DFT (r2SCAN) run on SnRhRuTi [F4̄3m] finished: DOS at the Fermi level (SOC included) = 0.48 per eV per atom
DFT (r2SCAN) run on Mg4Pd3As [R-3m] finished: elastic stiffness constant C11 = 142 GPa, elastic stiffness constant C12 = 75.9 GPa, elastic stiffness constant C13 = 57.2 GPa, elastic stiffness constant C33 = 110 GPa, elastic stiffness constant C44 = 23.1 GPa, elastic stiffness constant C14 = -23.3 GPa
DFT (r2SCAN) run on Ru₂HoP₂ [I4/mmm] finished: plasma frequency ωp = 4.37 eV, Fermi-surface rms average of vF = 5.58 ×10⁵ m/s, resistivity–mean free path product (ρλ) = 15.9 ×10⁻¹⁶ Ω m², lowest Drude plasma frequency = 3.78 eV, plasma frequency along the direction where it is highest = 5.36 eV, resistivity × MFP along the best axis = 11.4 ×10⁻¹⁶ Ω m²
r²SCAN with HSE06 band edges run on Ti₂Ba₃O₇ [Fmm2], N_O defect, site 16e at 0.24 0.09 0.27 finished: unpaired electron number in the q = +3 state = 0.00, unpaired electron number in the q = +1 state = 0.00, unpaired electron number in the q = 0 state = 1, unpaired electron number in the q = -1 state = 0.00
hybrid DFT (HSE06) run on Cd₂BiSbO₆ [R3] finished: calculated band-gap energy = 3.2 eV
ensemble Monte Carlo (on r²SCAN's valleys corrected by HSE06) run on ZnBeTe2 [I-42d], bands: hse06, direction: fastest, kelvin: 300, field: 100, length: 50 (remark: with couplings borrowed from higher states) finished: Monte Carlo electron mobility along the field = 390 cm²/Vs
DFT (r2SCAN) run on Zn₂RbF₆ [P3̄1m] finished: partial DOS of Zn 3d states at EF per eV and Zn atom = 0.59, partial DOS of F 2p states at EF per eV and F atom = 0.46
DFT (r2SCAN) run on Pt₂TaSi₃, slab cut parallel to the (010) plane, about 9 Å thick (on the ordered crystal's own axes), with Ti for the outermost Ta finished: work function Φ = 4.1 eV
hybrid DFT (HSE06) run on Zn₃OF₄ [Cc] finished: calculated band-gap energy = 3.9 eV
DFT (r2SCAN) run on Nd₄O₄Se₃ [Amm2], at 600 K finished: median vg (heat carriers, highest-κ direction) = 1.6 km/s, median τph (heat carriers, highest-κ direction) = 3.7 ps
DFT (r2SCAN) run on Nb2O2(SO4)3 [Pna21] finished: Nb 4d orbital occupancy per atom = 2.6, centre of gravity of the occupied Nb 4d states with respect to the top of the valence band = -3.53 eV, S 3p orbital occupancy per atom = 1.2, centre of gravity of the occupied S 3p states with respect to the top of the valence band = -6.33 eV, O 2p orbital occupancy per atom = 4.8, centre of gravity of the occupied O 2p states with respect to the top of the valence band = -2.84 eV
DFT (r2SCAN) run on MnPtZn4 [P21/m] finished: Mn 3d orbital occupancy per atom = 5.7, occupied Mn 3d band center relative to the Fermi level = -3.26 eV, Pt 5d orbital occupancy per atom = 9.3, occupied Pt 5d band center relative to the Fermi level = -3.85 eV, Zn 3d orbital occupancy per atom = 10, occupied Zn 3d band center relative to the Fermi level = -7.94 eV
r²SCAN+rVV10 run on BaMg5Bi4 [P-3m1] finished: DFT (r2SCAN+rVV10) work of adhesion to the magnesium (0001) surface = 0.58 J/m2, interfacial energy γ with the magnesium (0001) surface calculated using r2SCAN+rVV10 = 0.53 J/m2, r2SCAN+rVV10 wetting ratio with Mg(0001) = 0.408
r²SCANh run on scheelite-type calcium molybdate (remark: without LO-TO splitting) finished: highest Γ-point phonon frequency = 916 1/cm; vs expt.: highest zone-centre phonon 877 cm⁻¹ (Raman spectroscopy)
r²SCAN+rVV10 run on HfGaLiCl₆ [P3̄1c] finished: hole eff. mass (ab plane) = 0.88 m_e, hole effective mass along c = 0.68 m_e
r²SCAN+rVV10 run on Cs3AgHg2Cl8 [P-3m1] finished: ΔE_hull = 32 meV per atom, cohesive energy (E_coh) = 2.72 eV/atom, ρ_calc = 4.40 g/cm³, heat of formation with spin-orbit effects included = -1.474 eV/atom
HSE06+SOC run on RuB2 [Pmmn] finished: intrinsic charge-carrier density (ni, 300 K) = 2.7e+21 cm^-3, intrinsic charge-carrier density (ni, 600 K) = 2.8e+21 cm^-3, intrinsic charge-carrier density (ni, 900 K) = 2.8e+21 cm^-3
r²SCAN+rVV10 shifted to the HSE06 gap run on ScMgRbCl₆ [P3̄1c] finished: ordinary refractive index at 589 nm = 1.68, index of refraction along c at a wavelength of 589 nm = 1.67
hybrid DFT (HSE06) run on In₂O₂F₆ [Fmmm] finished: maximum absolute local magnetic moment on O (atomic-sphere integration) = 0.56 μB
rVV10 run on gallium selenide [C2/m], on the lattice of GaTe finished: calculated band-gap energy = 0.2 eV; vs expt.: unstrained GaSe (phase not stated): band gap 2.05 eV (298 K)
r²SCAN+rVV10 run on potassium tetrabromogallate [R3c] finished: EFG tensor eigenvalue Vzz for K = -0.95 ×10²¹ V/m², EFG asymmetry parameter η at the K site = 0.69, K quadrupolar coupling magnitude = 1.38 MHz, position of the highest-frequency peak in the potassium NQR spectrum = 0.746 MHz, EFG tensor eigenvalue Vzz for Ga = -1.23 ×10²¹ V/m², EFG asymmetry parameter η at the Ga site = 0.93
hybrid DFT (HSE06) run on KNaPb2Br6 [R3], +2.4% uniaxial strain along [1-100] finished: calculated band-gap energy = 3.5 eV
DFT (r2SCAN) run on Y₈NSe₄S₃ [R3̄m] (remark: metallic, and in good metals electrons carry most of the heat) finished: ratio of bulk modulus to shear modulus = 1.65, longitudinal elastic wave velocity (vl) = 5.54 km/s, sound velocity vT (shear mode) = 3.21 km/s, mean sound velocity vm = 3.56 km/s, Debye temperature = 380 K, minimum lattice thermal conductivity κ_min = 0.85 W m-1 K-1
DFT (r2SCAN) run on CrMoP₂ [P6₃/mmc] finished: ρλ along the worst axis = 45.6 ×10⁻¹⁶ Ω m²